Compound & Space group & System & Functional & Cell volume per atom [Å³/atom] & experimental value \\
\hline
CaInSn$_{2}$ & P4/mmm & - & r2SCAN meta-GGA & 26.3 & - \\
SrHg$_{2}$In$_{2}$ & I4/mmm & - & r2SCAN meta-GGA & 27.3 & - \\
CaTbRuH$_{6}$ & F$\bar{4}$3m & - & HSE06 hybrid DFT & 10.1 & - \\
Ag2HgSiSTe3 & Cm & - & PBEsol+U & 28.1 & - \\
AgCuHgGeS$_{4}$ & I$\bar{4}$ & ε_[100] = -1%, uniaxial & DFT (PBEsol) & 20.9 & - \\
In$_{2}$AlGaSe$_{6}$ & P1 & under an applied pressure of 2 GPa & PET-OMAD-S+D3(BJ) (machine-learned potential) & 23.8 & - \\
CaMgIn & P4/nmm & under an applied pressure of 1 GPa & DFT-LDA & 25.6 & - \\
Cr$_{3}$Mn & P4/mmm & - & r2SCAN meta-GGA & 13.5 & - \\
HoPdZn & P-62m & - & r2SCAN meta-GGA & 19.1 & - \\
Al$_{2}$PAs & P$\bar{4}$m2 & - & PBEsol+D3 & 21.4 & - \\
MnSn2O6 & P42/mnm & - & r2SCAN+U & 11.1 & - \\
InGaBi$_{2}$ & C2/m & - & r2SCAN+rVV10 & 27.8 & - \\
SrYNiGa$_{3}$ & I$\bar{4}$m2 & - & r2SCAN meta-GGA & 21.9 & - \\
YFe2CAs & Cmcm & - & r2SCAN meta-GGA & 14.3 & - \\
Nb$_{3}$Te$_{2}$Br$_{4}$ & C2/m & - & r2SCAN+D4 & 26.5 & - \\
TiCu3Zn & Pnma & - & r2SCAN meta-GGA & 12.7 & - \\
RuRhPd$_{2}$ & R3m & - & r2SCAN meta-GGA & 14.3 & - \\
CaMgSn & Pnma & - & r2SCAN meta-GGA & 26.9 & volume 26.68 Å³/atom (diffraction) \\
Ba2NiZn & R3m & - & vdW-DF3-opt2 & 33.7 & - \\
NdNi2Cd20 & Fd-3m & - & r2SCAN meta-GGA & 20.5 & - \\
TiNbSb & I4mm & - & r2SCAN meta-GGA & 18.6 & - \\
Mo$_{2}$GaC MAX phase & - & ε_[11$\bar{2}$0] = +1.5%, uniaxial & TM & 13.2 & - \\
La$_{3}$GeC & Pnma & - & r2SCAN meta-GGA & 25.6 & - \\
Pb$_{4}$Zr$_{2}$Ta$_{2}$O$_{13}$ & P1 & - & r2SCAN meta-GGA & 14.8 & - \\